| Compound | Space group | System | Method | Remark | Result | measured |
|---|---|---|---|---|---|---|
| Zn$_{2}$MgTe$_{3}$ | Cc | - | r2SCAN's bands fitted to HSE06's (with spin-orbit coupling) | - | band-gap energy of the bands employed, from HSE06 with spin-orbit coupling (SOC) 2.30 eV | - |
| NbAuZn | I4mm | - | DFT (r2SCAN) | - | density of states at the Fermi energy 0.32 per eV per atom | - |
| Sr2Pd4Bi3As | P-4m2 | - | DFT (r2SCAN) | - | reflectance at 450 nm 31 %; reflectance at 550 nm 46 %; reflectance at 633 nm 60 %; reflectance at 650 nm 62 % | - |
| CsRbBeBr4 | P21/m | - | r2SCAN+rVV10 | - | [10−1]-direction electron mass 0.34 m_0; electron effective mass along a direction 25° from [101] 0.35 m_0; electron effective mass along b 0.36 m_0 | - |
| Zn$_{4}$Au$_{3}$AgBa$_{2}$ | P-4m2 | - | DFT (r2SCAN) | - | density of states at the Fermi energy 0.43 per eV per atom | - |
| Sn$_{2}$Au$_{2}$MgLi | P-4m2 | wavelength: 633, thickness: 10 | DFT-PBEsol | - | minimum plasma energy over polarizations 6.21 eV; plasma frequency anisotropy ω$_{p}$,mid/ω$_{p}$,max along the principal axes 1; optical transmission window width above the lowest-energy plasmon 0.00 eV; spectral reflectance at 633 nm 80 %; negative of the ratio of the real to the imaginary part of the permittivity at 633 nm 2.32; CIELAB L* 81 | - |
| DyMgSn | I4/mmm | - | DFT (r2SCAN) | - | volume per atom 25.4 Å³/atom | - |
| MnYBa$_{2}$S$_{5}$ | Cmc2$_{1}$ | - | DFT (r2SCAN) | With all its spins parallel, the crystal lies 25 meV per spin above this order in r2SCAN+rVV10, which is far less than in the model. So its spins don't follow the model, and none of these values can be relied on | Neel temperature 95 K; magnetic transition temperature (MFA) 272 K; Curie-Weiss temperature θ$_{CW}$ -216 K; energy span of the magnon dispersion 37 meV; fastest spin-wave speed 21 km s⁻¹ | - |
| Hf$_{2}$CN | P4/mmm | - | DFT (r2SCAN) | - | width of the hyperbolic frequency range 0.00 eV; average interband contribution to Im(ε) in the 800–2500 nm range 12 | - |
| Sr2CoTeO6 | P21/c | Ni substituting for Co, 1 in 4 | hybrid DFT (HSE06) | - | theoretical largest gap near E$_{F}$ 3.018 eV; theoretical HOMO-LUMO gap 3.018 eV; M$_{tot}$ per cell 11 Bohr magnetons; maximum site-projected spin moment 2.698 Bohr magnetons | - |
| TiRh2 | Pnma | - | DFT (r2SCAN) | - | DOS within ~0.4 eV of E$_{F}$ 0.561 states/eV per atom | - |
| Rh$_{3}$InSr$_{2}$O$_{8}$ | R3m | at 300 K | DFT (r2SCAN) | - | κ$_{lat}$ (a axis) 3.2 W m⁻¹ K⁻¹; lattice thermal conductivity κ$_{l}$ in the b direction 3.2 W m⁻¹ K⁻¹; lattice part of the thermal conductivity along c 1.3 W m⁻¹ K⁻¹ | - |
| CuRu$_{3}$Y$_{4}$ | P4/mmm | 99Ru Mössbauer spectroscopy | DFT (r2SCAN) | - | mean IS (vs. metallic Ru) -0.10 mm/s | - |
| C$_{13}$H$_{9}$BrN$_{4}$ | Cc | - | r2SCAN+rVV10 shifted to the HSE06 gap | - | long-wavelength index of refraction 1.87; electronic dielectric constant 3.50; n at 589 nm 1.95; static electronic birefringence 0.629; birefringence value (Δn) at λ = 589 nm 0.752; Abbe number (ν$_{d}$) 14 | - |
| Zn$_{2}$Mg$_{2}$Se$_{3}$Te | Cm | - | MACE-MPA-0 (machine-learned potential) | - | shear sound speed (polycrystalline) 2.052 km s⁻¹; Debye temperature from elastic constants 227.7 K | - |
| Rb2RuTe3O12 | R-3m | - | DFT (r2SCAN) | - | formation enthalpy -1.32 eV atom⁻¹ | - |
| RhTl$_{2}$F$_{6}$ | Fm-3m | - | rev-vdW-DF2 | doubtful: the cells may differ in a second way, such as a distortion that only some of them made, so their differences needn't come from the stated change | theoretical bandgap energy 0.00 eV | - |
| CrPrGe$_{3}$ | P6$_{3}$/mmc | - | DFT (r2SCAN) | metallic, and in good metals electrons carry most of the heat | ratio of bulk to shear moduli (K/G) 1.55; longitudinal sound velocity 4.65 km s⁻¹; v$_{t}$ 2.74 km s⁻¹; mean sound velocity v$_{m}$ 3.04 km s⁻¹; Debye temperature θ$_{D}$ 336 K; amorphous limit of the lattice thermal conductivity 0.78 W m⁻¹ K⁻¹ | - |
| anti-CdI2-type dititanium oxide | P-3m1 | W atom occupying a Ti lattice site, 1 in 18 | TM | doubtful: it includes the strain energy of another functional's geometry | energy of substitution 2.49 eV | - |
| Rh$_{3}$CoZr$_{4}$ | Pm | - | DFT (r2SCAN) | - | maximum integrated spin magnetization within an atomic sphere 0.83 Bohr magnetons | - |
| Cd$_{2}$SnSTe$_{2}$ | P-3m1 | - | rSCAN | - | theoretical bandgap energy 0.00 eV | - |
| I-copper tungsten sulfide | - | - | r2SCAN+rVV10 | - | √⟨u²⟩ per Cartesian component for Cu at 0 K 0.051 angstrom; √⟨u²⟩ per Cartesian component for W at 0 K 0.032 angstrom; √⟨u²⟩ per Cartesian component for S at 0 K 0.053 angstrom | - |
| a-Ta–Al–O (18 at.% Ta, 14.8 at.% Al and 67.2 at.% O) | - | - | r2SCAN+rVV10 | a learned potential made the glass | dielectric constant (electronic part) 3.70; static dielectric constant (electronic + ionic) 13.5 | - |
| NdRbSe$_{2}$ | R-3m | at 300 K | r2SCAN+rVV10 | - | κ$_{lat}$ (a axis) 3.8 W m⁻¹ K⁻¹; lattice thermal conductivity κ$_{l}$ in the b direction 3.8 W m⁻¹ K⁻¹; lattice part of the thermal conductivity along c 2.1 W m⁻¹ K⁻¹ | - |
| Mn(O2)F4 | P-1 | - | hybrid DFT (HSE06) | - | theoretical spin-resolved band gap (one channel) 5.12 eV | - |
| Ga$_{6}$FeLa$_{2}$ | Fm-3m | - | DFT (r2SCAN) | - | average Bader charge of La 1.36 e; average Bader charge of Fe 0.08 e; average Bader charge of Ga -0.47 e | - |
| ZnAu$_{2}$AgSr | I-4m2 | - | DFT (r2SCAN) | - | average Bader charge of Sr 1.46 e; average Bader charge of Ag -0.07 e; average Bader charge of Au -0.87 e; average Bader charge of Zn 0.35 e | - |
| HgCu$_{2}$Cs$_{3}$Cl$_{9}$ | P-3m1 | - | r2SCAN+U+rVV10 | - | bandgap calculated with spin–orbit coupling (SOC) 0.00 eV | - |
| VTiSi | P4/nmm | +2% uniaxial strain along [100], other dimensions held | MACE-MPA-0 (machine-learned potential) | - | lowest zone-center optical phonon frequency (negative if imaginary) 147.4 1/cm | - |
| ordered Cd$_{0.2}$Zn$_{0.8}$Te | P3m1 | - | r2SCAN+rVV10 | - | nearest-neighbour bond length d(Zn–Te) 2.63 angstrom; nearest-neighbour bond length d(Cd–Te) 2.77 angstrom | - |
| ZnBaAsF | P4/nmm | - | DFT (r2SCAN) | - | bulk elastic modulus 55 GPa | bulk modulus = 56 GPa (powder, synchrotron XRD in a diamond anvil cell to 17.5 GPa) |
| Ga$_{4}$Ti$_{2}$Y | I4/mmm | - | DFT-PBEsol | - | formation enthalpy -0.60 eV atom⁻¹ | - |